Sc3Ga4 (Immm)
functional: r2SCAN meta-GGA
mean atomic volume: 18.6 Å³/atom

CrSiTe3 (chromium silicon telluride) (R-3)
functional: r²SCAN+rVV10
Cr RMS displacement per axis at 0 K: 0.045 Å
Si RMS displacement per axis at 0 K: 0.051 Å
Te RMS displacement per axis at 0 K: 0.039 Å

HfTa2TeO10 (I-4m2)
functional: a calculation of effective masses (r²SCAN on HSE06's structure, without spin-orbit coupling)
DOS effective mass of electrons m_de: 1.11 mₑ
m*_DOS,h: 1.98 mₑ
direction-averaged hole mass: 1.29 mₑ
smallest splitting between the lowest and next conduction bands near the conduction band minimum: 1.89 eV
smallest principal value of the conduction-band effective mass tensor: 0.49 mₑ
heaviest principal electron mass: 30.46 mₑ

GaAl2P3 (Cc), Si on Ga's site, in the growth that favours it most
functional: r²SCAN with HSE06 band edges
formation energy (E_F = E_g/2): -0.02 eV

BaHf(BO3)2 (R-3c), Hf on Ba's site, in the growth that favours it most
functional: r²SCAN with HSE06 band edges
formation energy at the VBM for charge state -4: 27.74 eV

Nb2Ni2In (P4/mbm)
functional: r2SCAN meta-GGA
mean ε2 over 800–2500 nm (interband only, no Drude term): 41

alpha-quartz germanium oxide, Al_Ge-Hf_Ge pair
functional: r2SCAN meta-GGA
remark: the host may rearrange around Al_Ge–Hf_Ge(+1)
(+1/0) donor level above the valence band: -0.09 eV

Zr6BAs2 (P-62m)
functional: r2SCAN meta-GGA
interband contribution to ε_2 at 0.5 eV: 34
interband contribution to ε_2 at 0.75 eV: 31
interband contribution to ε_2 at 1 eV: 27
interband contribution to ε_2 at 1.25 eV: 32
interband contribution to ε_2 at 1.5 eV: 35
interband contribution to ε_2 at 2 eV: 25

Ca4SnSe5 (C2/m)
functional: r²SCAN+rVV10 and r²SCAN
hole Fröhlich parameter α_h: 3.35
hole-polaron binding energy E_b: 85 meV
polaron-renormalized hole effective mass: 3.6 mₑ
mean energy of the longitudinal polar phonons: 24 meV

La2MgZn3Ga4 (P-4m2)
functional: r2SCAN meta-GGA
average Bader charge of La: 1.45 e
average Bader charge of Mg: 1.48 e
average Bader charge of Zn: -0.39 e
average Bader charge of Ga: -0.80 e

Ge(001)/PdTe2 interface
functional: r2SCAN meta-GGA
interface energy: 0.68 J m⁻²

LiCoCl3 (Cmc21), moments aligned ferromagnetically
functional: HSE06+D3(BJ)
maximum spin magnetic moment on a single atom: 2.644 Bohr magnetons

LaNiIrGa2 (I-4m2)
functional: r2SCAN meta-GGA
theoretical bandgap energy: 0.00 eV

YCu3Ga4 (P4/mmm)
functional: r2SCAN meta-GGA
Fermi-level DOS projected onto Y 4d orbitals (per eV per Y atom): 0.72
Fermi-level DOS projected onto Cu 3d orbitals (per eV per Cu atom): 0.10
Fermi-level DOS projected onto Ga 4s orbitals (per eV per Ga atom): 0.044
Fermi-level DOS projected onto Ga 4p orbitals (per eV per Ga atom): 0.34

C26H16 (P-1), at a pressure of 1.5 GPa
functional: r²SCAN+D3(BJ)
mean atomic volume: 8.1 Å³/atom
expt.: C26H16 (P-1) at ambient pressure: volume = 9.28 Å³/atom (123 K, diffraction)

C3H9Cl2N5 (P-1)
functional: HSE06 hybrid DFT
theoretical bandgap energy: 5.00 eV

PdNiGe (P4/nmm), Pt substituting for Ni, 1 in 8
functional: rev-vdW-DF2
remark: doubtful: it includes the strain energy of another functional's geometry
substitutional energy: 0.15 eV

Zr3Te (I-4)
functional: r2SCAN meta-GGA
Zr-projected mean phonon frequency: 146 cm^-1
Te-projected mean phonon frequency: 138 cm^-1

LaTiN2 (P4/nmm)
functional: r2SCAN meta-GGA
solar absorptance α_s (opaque): 56 %
luminous transmittance of a 10 nm thick film: 79 %
spectral width of the hyperbolic regime: 0.00 eV
mean ε2 over 800–2500 nm (interband only, no Drude term): 16

Cu2HfO5 (P21/m)
functional: r2SCAN meta-GGA
magnetization M: 0.00 Bohr magnetons per atom

Y6Al2SiS14 (P3)
functional: r2SCAN meta-GGA
shear modulus of elasticity: 33.1 GPa
Young's modulus of elasticity: 85.2 GPa
ν: 0.29
crystallographic density D_x: 3.66 g/cm3
inverse volume compressibility: 65.7 GPa
universal anisotropic index: 1.1
expt.: Al0.50Y3(Si0.50Al0.50)S7 (alloy, hexagonal, P63): density = 3.712 g/cm³ (single crystal, calculated from X-ray cell)

Ni3Ga (Pm-3m)
functional: r2SCAN meta-GGA
remark: metallic, and in good metals electrons carry most of the heat
B/G ratio: 2.24
speed of sound (longitudinal): 5.94 km/s
sound velocity v_T (shear mode): 3.14 km/s
Debye-averaged speed of sound: 3.51 km/s
T_Debye: 469 K
amorphous limit of the lattice thermal conductivity: 1.4 W m⁻¹ K⁻¹

Mn2Co3Si (P-3m1)
functional: r2SCAN meta-GGA
magnetization M: 1.50 Bohr magnetons per atom

Cs3PO4 (tricesium phosphate) (Pnma)
functional: r2SCAN meta-GGA
cesium 5p occupation number per atom: 5.9
Cs 5p-band center vs. VBM (occupied states): -7.31 eV
phosphorus 3p occupation number per atom: 1.1
P 3p-band center vs. VBM (occupied states): -4.17 eV
oxygen 2p occupation number per atom: 5.2
O 2p-band center vs. VBM (occupied states): -1.96 eV